First-principles data

Compound; Symmetry; Functional; Result; lab value
Al₂Mg₂Se₃Te₂; P3̄m1; rVV10; "single-crystal elastic constant C33 53.71 GPa; single-crystal elastic constant C44 11.65 GPa; Poisson's ratio (Voigt–Reuss–Hill average) 0.274"; -
hcp Re; -; PBE+D3; "single-crystal elastic constant C33 708 GPa; single-crystal elastic constant C44 165 GPa; single-crystal elastic constant C66 182 GPa"; C33 682.7 GPa (single crystal, 298 K, adiabatic), C44 162.5 GPa (single crystal, 298 K, adiabatic), C66 171.4 GPa (hexagonal, single crystal, 298 K)
AlB2-type MgB₂; P6/mmm; r2SCAN meta-GGA; "single-crystal elastic constant C33 267.7 GPa; single-crystal elastic constant C44 75.31 GPa; max. Γ phonon freq. (computed cell) 746.4 1/cm; Poisson's ratio (Voigt–Reuss–Hill average) 0.182; speed of sound (longitudinal, polycrystalline) 10.96 km/s; polycrystalline shear wave velocity 6.827 km/s"; Poisson's ratio 0.181 (ceramic, resonant ultrasound spectroscopy)
Bi₂Cd₂RbCs; P4mm; DFT (PBEsol); "single-crystal elastic constant C33 23.51 GPa; single-crystal elastic constant C44 6.04 GPa; Poisson's ratio (Voigt–Reuss–Hill average) 0.280; speed of sound (longitudinal, polycrystalline) 2.172 km/s; polycrystalline shear wave velocity 1.201 km/s; elastic Debye temperature θ_D 120.1 K"; -
Ir₃Ti₂Ca; P4/mmm; DFT (PBEsol); "single-crystal elastic constant C33 274.7 GPa; single-crystal elastic constant C44 65.90 GPa; Poisson's ratio (Voigt–Reuss–Hill average) 0.291; speed of sound (longitudinal, polycrystalline) 4.620 km/s; polycrystalline shear wave velocity 2.510 km/s; elastic Debye temperature θ_D 329.6 K"; -
WZnO₄; P2/c; MS2; "single-crystal elastic constant C33 294 GPa; single-crystal elastic constant C44 67.0 GPa; single-crystal elastic constant C66 26.1 GPa"; -
zinc-blende CdSe; -; MS2; "single-crystal elastic constant C33 62.6 GPa; single-crystal elastic constant C44 21.7 GPa; single-crystal elastic constant C66 21.7 GPa"; -
YAg₂NaCl₆; R3; r2SCAN meta-GGA; "single-crystal elastic constant C33 41.28 GPa; single-crystal elastic constant C44 9.43 GPa; Poisson's ratio (Voigt–Reuss–Hill average) 0.384; speed of sound (longitudinal, polycrystalline) 3.530 km/s; polycrystalline shear wave velocity 1.531 km/s; elastic Debye temperature θ_D 175.4 K"; -
CO2; P42/mnm; DFT-LDA; "single-crystal elastic constant C33 31.93 GPa; single-crystal elastic constant C44 14.40 GPa; Poisson's ratio (Voigt–Reuss–Hill average) 0.289"; CO2 (Pa-3): Poisson's ratio 0.26 (80 K)
Ba; Im3̄m; optB88-vdW; "single-crystal elastic constant C33 13.1 GPa; single-crystal elastic constant C44 10.9 GPa; single-crystal elastic constant C66 10.9 GPa"; C44 10 GPa (bcc)
Bi₄Cu₂Ag; R3̄m; r2SCAN meta-GGA; "single-crystal elastic constant C33 66.75 GPa; single-crystal elastic constant C44 22.03 GPa; Poisson's ratio (Voigt–Reuss–Hill average) 0.414; speed of sound (longitudinal, polycrystalline) 2.827 km/s; polycrystalline shear wave velocity 1.085 km/s; elastic Debye temperature θ_D 125.9 K"; -
rutile MnF₂; P4₂/mnm; DFT-LDA; "single-crystal elastic constant C33 176 GPa; single-crystal elastic constant C44 26.2 GPa; single-crystal elastic constant C66 74.1 GPa"; C33 165.3 GPa (295 K, average of earlier room-temperature measurements), C44 30 GPa (rutile, single crystal, ultrasonic light diffraction), C66 72.08 GPa (rutile, single crystal, 300 K, ultrasonic velocity)
Al₈YLa₃; P3m1; DFT (PBEsol); "single-crystal elastic constant C33 114.8 GPa; single-crystal elastic constant C44 51.06 GPa; Poisson's ratio (Voigt–Reuss–Hill average) 0.222; speed of sound (longitudinal, polycrystalline) 5.452 km/s; polycrystalline shear wave velocity 3.259 km/s; elastic Debye temperature θ_D 386.7 K"; -
CdAlAsSe; R3m; DFT (PBEsol); "single-crystal elastic constant C33 116.9 GPa; single-crystal elastic constant C44 22.57 GPa; Poisson's ratio (Voigt–Reuss–Hill average) 0.314; speed of sound (longitudinal, polycrystalline) 4.460 km/s; polycrystalline shear wave velocity 2.321 km/s; elastic Debye temperature θ_D 263.9 K"; -
ZrHf₄S₈Te₂; P3m1; r2SCAN+rVV10; "single-crystal elastic constant C33 35.88 GPa; single-crystal elastic constant C44 9.83 GPa; Poisson's ratio (Voigt–Reuss–Hill average) 0.223"; -
AlGa₄Sb₅; R3m; DFT (PBEsol); "single-crystal elastic constant C33 104.7 GPa; single-crystal elastic constant C44 27.25 GPa; Poisson's ratio (Voigt–Reuss–Hill average) 0.253; Vickers hardness (empirical model) 4.657 GPa; speed of sound (longitudinal, polycrystalline) 4.193 km/s; polycrystalline shear wave velocity 2.413 km/s"; -
zinc-blende GaSb; F-43m; PBE+D3; "single-crystal elastic constant C33 78.7 GPa; single-crystal elastic constant C44 39.5 GPa; single-crystal elastic constant C66 39.5 GPa"; C44 43.2 GPa (ZnS type, single crystal, adiabatic)
rock-salt PbTe; -; r2SCAN+rVV10; "single-crystal elastic constant C33 125 GPa; single-crystal elastic constant C44 15.3 GPa; single-crystal elastic constant C66 15.3 GPa"; C44 13.43 GPa (rock salt, 300 K)
alpha-Ta; -; OFR2; "single-crystal elastic constant C33 281 GPa; single-crystal elastic constant C44 73.9 GPa; single-crystal elastic constant C66 73.9 GPa"; C44 82 GPa (single crystal, 300 K)
V₂Nb₂Si₄As₃P; I4mm; r2SCAN meta-GGA; "single-crystal elastic constant C33 350.4 GPa; single-crystal elastic constant C44 74.77 GPa; Poisson's ratio (Voigt–Reuss–Hill average) 0.233; speed of sound (longitudinal, polycrystalline) 7.067 km/s; polycrystalline shear wave velocity 4.170 km/s; elastic Debye temperature θ_D 557.9 K"; -
Ti4AuInN2; P-6m2; DFT (PBEsol); "single-crystal elastic constant C33 300.2 GPa; single-crystal elastic constant C44 87.65 GPa; Poisson's ratio (Voigt–Reuss–Hill average) 0.276; speed of sound (longitudinal, polycrystalline) 5.960 km/s; polycrystalline shear wave velocity 3.316 km/s; elastic Debye temperature θ_D 461.4 K"; -
cubic TiSrO₃; -; SCAN; "single-crystal elastic constant C33 360 GPa; single-crystal elastic constant C44 124 GPa; single-crystal elastic constant C66 124 GPa"; C44 120.8 GPa (cubic perovskite, single crystal, 295 K, resonant ultrasound spectroscopy)
GaPd₆Mg; P4/mmm; DFT (PBEsol); "single-crystal elastic constant C33 202.4 GPa; single-crystal elastic constant C44 75.49 GPa; Poisson's ratio (Voigt–Reuss–Hill average) 0.376; speed of sound (longitudinal, polycrystalline) 4.688 km/s; polycrystalline shear wave velocity 2.091 km/s; elastic Debye temperature θ_D 287.1 K"; -
Tl; P63/mmc; BLYP; "single-crystal elastic constant C33 32.2 GPa; single-crystal elastic constant C44 5.4 GPa; single-crystal elastic constant C66 1.5 GPa"; C33 52.8 GPa (single crystal, 300 K, ultrasonic pulse-echo), C44 7.3 GPa (hexagonal, single crystal, 298 K, adiabatic), C66 2.7 GPa (hcp, 300 K)